First-principles data

ScNb2Ru3 in P4/mmm; DFT (r2SCAN); V/N 15.9 Å³ per atom
C22H28N6O8Zn in P-1; r2SCAN+rVV10; V/N 8.5 Å³ per atom
In3Ga3AsN5 in Pm; DFT-PBEsol; V/N 15.5 Å³ per atom
TlCuSnTe3 in P2_1/m, No. 11; r2SCAN+rVV10; V/N 30.3 Å³ per atom
C12H12BIN2O3 in P-1, No. 2; r2SCAN+rVV10; V/N 10.3 Å³ per atom
alpha-CF4 in C2/c, No. 15, P = 3 GPa; r2SCAN+D4; V/N 10.4 Å³ per atom [lab value: CF4 (C2/c) at ambient pressure: volume 13.28 Å³/atom (diffraction)]
Rb4I3Br in Cmmm; r2SCAN+rVV10; V/N 46.5 Å³ per atom
MnIrZn2 in P4/mmm, No. 123; DFT (r2SCAN); V/N 13.8 Å³ per atom
C10H10N6 in P-1; r2SCAN+rVV10; V/N 9.4 Å³ per atom
Cd5Li4 in I4/mmm, No. 139; PET-OMat-S (machine-learned potential); V/N 19.9 Å³ per atom
NaLi2MoF6 in R-3; DFT-PBEsol; V/N 12.0 Å³ per atom
Ca4YPt5 in P4/mmm; DFT (r2SCAN); V/N 21.0 Å³ per atom